PBEsol0 run on RbCrS2 (R3m), (10-10) biaxial strain, ε = -2% finished: cell volume per atom = 20.3 Å^3/atom
HSE06 run on Tl2Ga2S3Se (Cm) finished: computed minimum vertical band gap = 2.437 eV
r2SCAN run on Mg16CrAl12 (R3m) finished: nearest-neighbour Al–Al distance = 2.65 angstrom, first-neighbor distance r(Mg–Cr) = 2.86 angstrom, first-neighbor distance r(Mg–Al) = 2.87 angstrom, nearest-neighbour Mg–Mg distance = 3.00 angstrom
r2SCAN+rVV10 run on NpCl5 (I4/m) finished: electron effective mass = 29.00 m0
r2SCAN run on DyRu2Si2 (I4/mmm) finished: n(Dy 5d) per atom summed over filled states = 2.0, occupied Dy 5d band center relative to the Fermi level = -2.81 eV, n(Ru 4d) per atom summed over filled states = 7.5, occupied Ru 4d band center relative to the Fermi level = -2.49 eV, n(Si 3p) per atom summed over filled states = 2.7, occupied Si 3p band center relative to the Fermi level = -3.57 eV
r2SCAN run on type-I clathrate Si (Pm-3n) finished: bulk modulus B0 = 82 GPa; vs lab value: Si (diamond, Fd-3m): bulk modulus = 98 GPa
r2SCAN with HSE06 band edges run on AgHg2GaS4 (I-42m), Ga on Hg's site, in the growth that favours it most finished: midgap formation energy = -0.32 eV
r2SCAN+rVV10 run on Mg2PtAuSnSb (R3m) finished: ρ = 8.87 g cm⁻³, atomisation energy per atom = 3.91 eV atom⁻¹, total DOS at the Fermi energy = 0.38 per eV per atom
r2SCAN+rVV10 run on tetragonal ZrH2(101)/monoclinic ZrSe3(001) interface finished: shortest interfacial contact distance = 2.47 angstrom, interface dipole = -1.14 eV
r2SCAN run on MoNiPt14 (P4/mmm) finished: n(Mo 4d) per atom summed over filled states = 5.0, occupied Mo 4d band center relative to the Fermi level = -3.63 eV, n(Ni 3d) per atom summed over filled states = 8.7, occupied Ni 3d band center relative to the Fermi level = -2.12 eV, n(Pt 5d) per atom summed over filled states = 8.9, occupied Pt 5d band center relative to the Fermi level = -3.54 eV
r2SCAN run on Sr5Pd2In (101) surface (I4/mcm), terminated by Sr over Sr and Pd finished: workfunction = 2.34 eV
HSE06 run on wurtzite AlN (P6_3mc), C–Ti defect pair (C_{N}–Ti_{Al}) (remark: C_N–Ti_Al(+4) may not be converged) finished: metastable transition level (3+/4+) above Ev = 0.22 eV, metastable transition level (3+/4+) below Ec = 5.38 eV
r2SCAN run on Ti7Bi (I4/mmm) finished: formation energy from the elements = -0.06 eV atom⁻¹
r2SCAN run on Co2Sn3 (C2/c) finished: stiffness coefficient c11 = 162 GPa, stiffness coefficient c12 = 68.4 GPa, stiffness coefficient c13 = 75.7 GPa, stiffness coefficient c22 = 99.5 GPa, stiffness coefficient c23 = 73.3 GPa, stiffness coefficient c33 = 143 GPa
HSE06 run on tetragonal CuGaSe2(110) covered by tetragonal ZnGeP2(110) (remark: not checked against measurements) finished: valence band offset of ZnGeP2 with respect to CuGaSe2 = -0.08 eV, conduction band offset of ZnGeP2 with respect to CuGaSe2 = 0.42 eV
r2SCAN shifted to the HSE06 gap run on Cs6BaF8 (Fm-3m) finished: direct absorption onset at α = 10 μm⁻¹ = 8.73 eV, direct-transition absorption coefficient α(589 nm) = 0.00 per μm, ideal PCE at 0.5 μm absorber thickness (direct transitions only) = 0.0 %
r2SCAN run on BeZn3SeS3 (Pmm2) finished: highest phonon frequency at q = 0 for the cell used in the calculation = 520.7 cm-1
r2SCAN run on K4SiGeP4 (I222), ε_[001] = +1%, uniaxial finished: computed minimum vertical band gap = 1.747 eV
r2SCAN+rVV10 run on MoSSe on PtSeTe finished: E_bind = 15.90 meV/Å², interlayer distance d = 3.675 angstrom, interface dipole = 0.051 eV
rVV10 run on Hf2TaMoS4Se4 (C2/m) (remark: not the ground state; without LO-TO splitting) finished: ω_max(Γ) = 310 cm-1
r2SCAN run on Li2PbGeSe4 (I-42m) finished: in-plane (ab) hole effective mass = 0.56 m0, hole effective mass along the c axis = 1.3 m0
r2SCAN run on MoMnPt14 (P4/mmm) finished: formation energy from the elements = -0.23 eV atom⁻¹
r2SCAN+D3(BJ)-ATM+SOC run on HfV2Ga4 (101) surface (I4/mmm), film 4.0 angstroms in thickness finished: D(E) averaged from about 0.2 eV below to about 0.2 eV above EF = 0.948 states/eV per atom
r2SCAN run on RuIrO4 (I4_1md) finished: average on-site IFC (Ru) = 506 N/m, average on-site IFC (Ir) = 651 N/m, average on-site IFC (O) = 293 N/m
r2SCAN run on TiPt4Al3 (Pmma) finished: average Ti Bader charge = 1.56 e, average Pt Bader charge = -1.91 e, average Al Bader charge = 2.03 e
r2SCAN+D4 run on Ga4SnS7 (Pc) finished: cell volume per atom = 23.0 Å^3/atom; vs lab value: volume = 22.91 Å³/atom (293 K, diffraction)
r2SCAN run on Zn2TaN3 (Cmc2_1) finished: minimum site-exchange energy of two unlike atoms = 1.92 eV
r2SCAN with HSE06 band edges run on Ca2HfO4 (Pbam), interstitial H atom, Δμ at the growth limit of lowest defect ΔHf finished: defect formation energy at the valence band maximum (q = +1) = -1.65 eV, defect formation energy at the valence band maximum (q = -1) = 5.28 eV
r2SCAN run on CsAcTiO4 (P2_1/m) finished: formation energy from the elements = -3.13 eV atom⁻¹
r2SCAN run on Mg4ZnO5 (Immm), (010) biaxial strain, ε = -3% finished: longest O–neighbour distance in the first coordination sphere = 2.155 angstrom, εzz (z normal to the (010) plane) = 2.323 %
HSEsol run on Li2AgCu2 (I4/mmm) finished: computed energy gap = 0.00 eV
HSEsol run on TiN (P6_3/mmc), relaxed from P63/mmc finished: computed energy gap = 0.00 eV; vs lab value: TiN (phase not stated): band gap = 0 eV (metallic, no gap)